compound & symmetry & case & functional & remark & heat of formation [eV per atom] & measured \\
\hline
CH2HgN5 & P21/c & - & r²SCAN+rVV10 & - & 0.1 & - \\
Hf₆GaAs₂ & P6̄2m & - & r2SCAN & - & -0.8 & - \\
NaAlSnO₄ & I4̄ & - & LDA & - & -2.4 & - \\
Ho₅Ir₂O₁₂ & C2/m & ISPIN = 1 & r2SCAN & - & -2.9 & - \\
Hf₃VO₈ & P4̄m2 & - & TPSS & doubtful: it includes the strain energy of another functional's geometry & -3.2 & - \\
NiAuPd₃In & P6̄m2 & - & LDA & doubtful: it includes the strain energy of another functional's geometry & -0.1 & - \\
BiS₂ & P2₁ & - & r²SCAN+rVV10 & - & -0.4 & - \\
SnGe & P63mc & - & PET-OMAD-S (machine-learned potential) & - & 0.0 & - \\
K2CuNiF6 & P4/mmm & - & r²SCAN+U & - & -2.5 & - \\
PbCr₅Se₈ & C2/m & - & r2SCAN & - & -0.8 & - \\
RePtS₂Se₂ & Cm & - & r²SCAN+D3(BJ) & - & -0.2 & - \\
LiPtGe & Pnma & - & PBEsol & - & -0.6 & - \\
LaNi₂S₄ & I4₁/a & - & r2SCAN & - & -1.1 & - \\
KSrF₃ & Pnma & - & r2SCAN & - & -3.7 & - \\
LaY3 & Cmmm & - & r2SCAN & - & 0.1 & - \\
primitive tetragonal HoRh₄B₄ & - & - & r2SCAN & - & -0.6 & - \\
KLaPo2 & R-3m & - & r²SCAN+rVV10 & - & -1.5 & - \\
MgPd₆Al₈ & R3̄ & - & r2SCAN & - & -0.8 & - \\
LaCuSeS & P21/c & - & r2SCAN & - & -1.6 & - \\
RhInSn & Ima2 & - & optB88-vdW & doubtful: it includes the strain energy of another functional's geometry & -0.3 & - \\
In₂SiSeS₂ & P1̄ & - & r²SCAN+rVV10 & - & -0.5 & - \\
TiCo2Ge & P42/mmc & - & PBEsol & - & -0.4 & TiCo2Ge (Fm-3m): formation enthalpy = -237 kJ/mol (at 298 K, by direct synthesis calorimetry) \\
chalcopyrite AgAlS₂ & - & - & mBEEF & - & -0.9 & - \\
Sr2CaPdPt6B2 & R-3m & - & r2SCAN & - & -0.9 & - \\